Simulation summary

Compound & Symmetry & measured & Method & Vibrational entropy (50 K) [J/(mol K)] & Vibrational entropy (100 K) [J/(mol K)] & Vibrational entropy (200 K) [J/(mol K)] & Vibrational entropy (298 K) [J/(mol K)] & Vibrational entropy (600 K) [J/(mol K)] & Vibrational entropy (1000 K) [J/(mol K)] \\
\hline
ScHf$_{6}$N$_{8}$ & Fm$\bar{3}$m & - & r²SCAN & 21 & 80 & 196 & 300 & 525 & 708 \\
spinel HgAl$_{2}$S$_{4}$ & - & - & r²SCAN & 20.3 & 56.7 & 130.9 & 188.3 & 302.4 & 389.9 \\
Ca$_{2}$Zr$_{3}$O$_{8}$ & C2/m & - & r²SCAN & 13 & 55 & 157 & 248 & 446 & 604 \\
InSn$_{2}$Se$_{4}$ & I$\bar{4}$2d & - & r2SCAN+rVV10 & 59.5 & 140.0 & 247.1 & 314.3 & 434.0 & 522.9 \\
NiMn$_{4}$O$_{8}$ & C2/m & - & r2SCAN+U & 9 & 38 & 120 & 200 & 390 & 546 \\
Mg(VO)$_{2}$(PO$_{4}$)$_{2}$ & P2$_{1}$/c & - & r2SCAN+U & 8 & 42 & 134 & 218 & 418 & 592 \\
Y$_{2}$Co(SO$_{4}$)$_{2}$(TeO$_{3}$)$_{2}$ & P$\bar{1}$ & - & r2SCAN+U & 40 & 126 & 290 & 422 & 718 & 964 \\
Ba$_{7}$Fe(BO$_{3}$)$_{6}$ & R$\bar{3}$ & - & r2SCAN+U & 83 & 243 & 515 & 723 & 1171 & 1546 \\
MgAgAs-type ErPdSb & - & - & r²SCAN & 14.7 & 46.5 & 91.5 & 120.0 & 171.3 & 209.4 \\
ordered InAs$_{0.25}$P$_{0.75}$ & Amm2 & - & r2SCAN+rVV10 & 9.8 & 24.8 & 49.2 & 66.6 & 99.8 & 125.0 \\
Ag2CdSiTeSe3 & Cm & - & r2SCAN+rVV10 & 77.6 & 158.4 & 270.4 & 343.2 & 478.4 & 579.2 \\
ordered CdTe$_{0.75}$Se$_{0.25}$ & P$\bar{4}$3m & - & r2SCAN+rVV10 & 20.4 & 43.4 & 74.0 & 93.2 & 127.6 & 152.8 \\
SrMgNiH$_{4}$ & P2$_{1}$3 & - & r²SCAN & 10.5 & 35.0 & 79.1 & 114.8 & 199.5 & 275.8 \\
Sr$_{5}$Au$_{2}$O$_{8}$ & I4/mmm & - & r²SCAN & 38 & 120 & 272 & 390 & 628 & 813 \\
La$_{2}$NI$_{3}$ & C2/m & - & r2SCAN+rVV10 & 45.0 & 108.6 & 193.2 & 248.4 & 349.8 & 425.4 \\
RbSbO$_{2}$ & C2/c & - & r²SCAN & 21.2 & 50.0 & 93.6 & 125.6 & 188.8 & 238.4 \\
La$_{6}$Ni$_{6}$P$_{17}$ & I$\bar{4}$3m & - & r²SCAN & 61 & 220 & 534 & 774 & 1244 & 1607 \\
PbIBr (lead bromide iodide) & Pnma & - & r2SCAN+rVV10 & 41.1 & 83.1 & 132.0 & 161.1 & 213.3 & 251.4 \\
barite-type cesium perchlorate (CsClO4) & - & standard entropy = 175.1 J/(mol K) (298.15 K, evaluated compilation) & r²SCAN & 42.0 & 85.2 & 138.6 & 176.4 & 258.0 & 328.2 \\
NaLa$_{2}$IrO$_{6}$ & P2$_{1}$/c & - & r²SCAN & 20 & 65 & 155 & 229 & 384 & 507 \\
CaHfWO$_{6}$ & P$\bar{3}$1c & - & r²SCAN & 17.1 & 51.3 & 122.4 & 182.7 & 315.9 & 424.8 \\
Bi$_{2}$Ge$_{3}$Te$_{6}$ & R3m & standard entropy = 553.7 J/(mol K) (powder, 298 K, EMF of concentration cells) & r2SCAN+rVV10 & 103 & 240 & 414 & 519 & 710 & 849 \\
Cr$_{2}$As & P4/nmm & - & r²SCAN & 7.5 & 30.0 & 69.6 & 96.9 & 147.6 & 185.4 \\
RbNbOBr$_{4}$ & C2 & - & r2SCAN+rVV10 & 53.2 & 123.2 & 219.1 & 282.1 & 398.3 & 486.5 \\